CdI2-type germanium diiodide (space group P3̄m1, No. 164) was studied in r2SCAN+rVV10, where its calculated smallest direct gap equals 2.21 eV and its calculated band-gap energy (incl. SOC) equals 2.05 eV. Measurements on GeI2 (P-3m1) find a band gap of 2.59 eV (optical measurement).
Rb4Ru2OCl10 (space group I4/mmm) was studied in r2SCAN+rVV10, where its calculated smallest direct gap equals 0.79 eV.
Within r2SCAN+rVV10, CaYBiSe4 (space group P2/m) is found to have a calculated smallest direct gap of 1.57 eV and a calculated band-gap energy (incl. SOC) of 1.25 eV.
Within hybrid DFT (HSE06), CdLi₂SiTe₄ (space group I4̄, No. 82) is found to have a calculated smallest direct gap of 2.57 eV and a calculated band-gap energy (incl. SOC) of 2.18 eV.
Au₃PoO₆ (space group C2/m, No. 12) was studied in hybrid DFT (HSE06), where its calculated smallest direct gap equals 1.12 eV.
NaC₄O₃N₂H₄Br (space group C2/c, No. 15) was studied in hybrid DFT (HSE06), where its calculated smallest direct gap equals 4.44 eV.
Zn₄SiO₆ (space group P3, No. 143) was studied in hybrid DFT (HSE06), where its calculated smallest direct gap equals 3.92 eV, its ρ_calc equals 4.56 g/cm^3 and its energy above the convex hull of competing phases equals 39 meV atom⁻¹.
W₂BaO₆ (space group C2/m, No. 12) was studied in r2SCANh, where its calculated smallest direct gap equals 2.41 eV, its ρ_calc equals 7.37 g/cm^3 and its energy above the convex hull of competing phases equals 66 meV atom⁻¹.
Within r2SCAN+rVV10, Cu₂Lu₃CsTe₆ (space group C2/m, No. 12) is found to have a calculated smallest direct gap of 0.85 eV and a calculated band-gap energy (incl. SOC) of 0.44 eV.
Within r2SCAN+rVV10, UInS₄ (space group P2/m, No. 10) is found to have a calculated smallest direct gap of 1.18 eV and a calculated band-gap energy (incl. SOC) of 0.90 eV.
Within hybrid DFT (HSE06), C₇H₇Cl₂N (space group P2₁/c, No. 14) is found to have a calculated smallest direct gap of 5.11 eV and a calculated band-gap energy (incl. SOC) of 5.06 eV.
Within DFT (r2SCAN), Sc2ZrSnO6 (space group P1) is found to have a calculated smallest direct gap of 1.75 eV.
Within hybrid DFT (HSE06), sodium orthoniobate (space group C2/m, No. 12) is found to have a calculated smallest direct gap of 5.65 eV.
CuGd₁₅O₂₄ (space group R3̄, No. 148) was studied in hybrid DFT (HSE06), where its calculated smallest direct gap equals 2.35 eV and its calculated band-gap energy (incl. SOC) equals 2.32 eV.
Within DFT (r2SCAN), NaLaTi2O6 (space group R3) is found to have a calculated smallest direct gap of 2.78 eV.
Within hybrid DFT (HSE06), C12H8CuI2N2O4 (space group P21/c) is found to have a calculated smallest direct gap of 3.40 eV and a calculated band-gap energy (incl. SOC) of 3.35 eV.
HgRa₂F₆ (space group Immm, No. 71) was studied in hybrid DFT (HSE06), where its calculated smallest direct gap equals 4.92 eV, its calculated band-gap energy (incl. SOC) equals 4.74 eV and its calculated minimum vertical band gap in the presence of SOC equals 4.75 eV.
Ti₄CaO₈ (space group P1̄, No. 2) was studied in r2SCAN+U, where its calculated smallest direct gap equals 0.94 eV.
CrSiS₃ (space group R3̄, No. 148) was studied in hybrid DFT (HSE06), where its calculated smallest direct gap equals 2.52 eV.
Ba₂HCl₃ (space group Ibam, No. 72) was studied in hybrid DFT (HSE06), where its calculated smallest direct gap equals 5.42 eV and its calculated band-gap energy (incl. SOC) equals 5.23 eV.
Within hybrid DFT (HSE06), TlSmMo2O8 (space group P4/nnc) (remark: 4f levels left out) is found to have a calculated smallest direct gap of 4.58 eV, a calculated band-gap energy (incl. SOC) of 4.51 eV and a calculated minimum vertical band gap in the presence of SOC of 4.53 eV.
AuSbS₂ (space group C2/c, No. 15) was studied in r2SCAN+rVV10, where its calculated smallest direct gap equals 1.20 eV and its calculated band-gap energy (incl. SOC) equals 1.12 eV.
Sn₂Hg₃Ag₄Se₉ (space group P1, No. 1) was studied in r2SCAN+rVV10, where its calculated smallest direct gap equals 0.52 eV and its calculated band-gap energy (incl. SOC) equals 0.49 eV.
Within hybrid DFT (HSE06), VGd₄O₄Se₄ (space group C2/m, No. 12) is found to have a calculated smallest direct gap of 1.88 eV.